Calculated properties

r2SCAN predicts that CdRhZr4 in P4/mmm, tetragonal has a volume of 20.9 Å³ per atom. r2SCAN + SOC gives C11H14N2O7S in P21, monoclinic a valence spin splitting of 1 meV and a conduction spin splitting of 0.00 meV. r2SCAN+SOC gives In5Sn in Cmmm, orthorhombic (remark: doubtful: it includes the strain energy of another functional's geometry) a formation energy of 0.04 eV per atom. r2SCAN predicts that Ag5Au in P4/mmm has a unscreened plasma energy of free electrons of 8.82 eV, a least unscreened plasma energy over polarisations of 8.25 eV, a plasmonic quality −ε1/ε2 at 633 nm of 12, a sunlight absorbed by an opaque piece of 10 %, a daylight through a 10 nm film of 61 % and a width of hyperbolic range of 0.00 eV. HSE06 predicts that monoclinic LuAM has a theoretical least direct gap of 5.85 eV and a theoretical band gap with spin-orbit coupling of 5.62 eV. HSE06 gives Fe2TiO4 in C2/m a formation energy of -2.28 eV per atom. When Fe2TiO4 (spinel, Fd-3m) is measured, the formation enthalpy is -356 kcal/mol, or -2.21 eV/atom (298 K). r2SCAN+U predicts that Cr3LaO12Ti4 in Im-3, cubic has a theoretical band gap of 0.00 eV. r2SCAN with HSE06 band edges predicts that an O atom occupying a P lattice site in gamma-manganese tetraphosphide (at (0.2, 0.25, 0.44), Wyckoff 4a) has a unpaired electrons (charge 0) of 1. PBEsol+DMFT gives In substituting for Ir (site 2 of 2) in Zr2CrIr2CuAl2 in P-4m2 (1 in 8) a largest lasting moment of a d shell in the paramagnet of 3.073 μB and a largest instantaneous moment of a d shell of 3.414 μB. r2SCAN with HSE06 band edges predicts that an Al interstitial in Al7GaN8 in Cm, monoclinic has a unpaired electrons (charge +3) of 0.00, a unpaired electrons (charge +1) of 0.00 and a unpaired electrons (charge 0) of 1. r2SCAN+rVV10 gives CoPt3Te8 in C2/m, monoclinic an absorption of a small sphere in water (400 to 700 nm) of 14 μm²/μm³ and an absorption of a small sphere in water (700 to 1350 nm) of 3.8 μm²/μm³. r2SCAN+U predicts that F6PdV in P-1, triclinic has an isochoric specific heat at 298 K of 0.609 J/(g K). r2SCAN gives Pt2Mo-type Ni2V in Immm, orthorhombic a volume of 11.1 Å³ per atom. In experiments on it, the volume is 11.57 Å³/atom (diffraction). r2SCAN predicts that Mg2ZnAs2 in P3m1 has a volume of 20.0 Å³ per atom. r2SCAN+rVV10 gives La0.49Hf0.31Al0.2O1.66 glass (remark: a learned potential made the glass; this method failed its lab check; its conductivities tend to be low) a Allen-Feldman thermal conductivity at 300 K of 0.743 W/(m K) and a thermal diffusivity at 300 K of 0.331 mm²/s. PBEsol gives Cr2O5Sr in P21/m, monoclinic a density of 4.471 g/cm³, a mean distance to the nearest neighbour of 1.844 Å, a lattice constant a of 4.936 Å, a lattice constant b of 3.823 Å, a lattice constant c of 10.69 Å and a β of the conventional cell of 90.03 °.